Cu2OSe in I-42d / r2SCAN (remark: without LO-TO splitting) / highest Γ-point phonon frequency: 459 cm-1
Yb6NbO12 in R-3 / PBEsol (remark: without LO-TO splitting) / highest Γ-point phonon frequency: 734 cm-1
BaCaZnP2 in Cmc21 / PET-OMat-S (machine-learned potential) (remark: without LO-TO splitting) / highest Γ-point phonon frequency: 276 cm-1
CdHg2SnTe4 in I-4, on the lattice of CdHg2ZnTe4 / PBEsol (remark: without LO-TO splitting) / highest Γ-point phonon frequency: 174 cm-1
In2Al3As3Sb2 in R3m / r2SCAN (remark: without LO-TO splitting) / highest Γ-point phonon frequency: 353 cm-1
pseudocubic Si3P4 in P-43m / PBEsol (remark: without LO-TO splitting) / highest Γ-point phonon frequency: 505 cm-1; vs observed: Si3P4 (P-43m): highest zone-centre phonon 494 cm⁻¹ (nanostructure, infrared absorption)
Ba6InAu in I4/mmm / PET-MAD-S 1.6 (machine-learned potential) (remark: without LO-TO splitting) / highest Γ-point phonon frequency: 102 cm-1
LiAgTlAlS4 in I-4 / PET-OMat-S (machine-learned potential) (remark: without LO-TO splitting) / highest Γ-point phonon frequency: 406 cm-1
rutile-type RhO2 / r2SCAN (remark: without LO-TO splitting) / highest Γ-point phonon frequency: 723 cm-1
GaAlAsSb in P3m1, at 2 GPa / PBEsol (remark: without LO-TO splitting) / highest Γ-point phonon frequency: 338 cm-1
MoAs2 in C2/m, +1.5% uniaxial strain along [001] / PBEsol (remark: without LO-TO splitting) / highest Γ-point phonon frequency: 308 cm-1
Sn3Ge5 in P-4m2, +0.75% biaxial strain in the (110) plane / r2SCAN (remark: without LO-TO splitting) / highest Γ-point phonon frequency: 256 cm-1
TaRuCo in P63/mmc, at 3 GPa / HSE06 (remark: without LO-TO splitting) / highest Γ-point phonon frequency: 290 cm-1
MgCdZn2Se4 in I-42m / PBEsol (remark: without LO-TO splitting) / highest Γ-point phonon frequency: 301 cm-1
Cs2RbInF6 in Fm-3m / r2SCAN (remark: has imaginary modes; without LO-TO splitting) / highest Γ-point phonon frequency: 507 cm-1
VRuCoSi3 in R3m, +2% biaxial strain in the (0001) plane, other dimensions held / SevenNet-0 (machine-learned potential) (remark: without LO-TO splitting) / highest Γ-point phonon frequency: 297 cm-1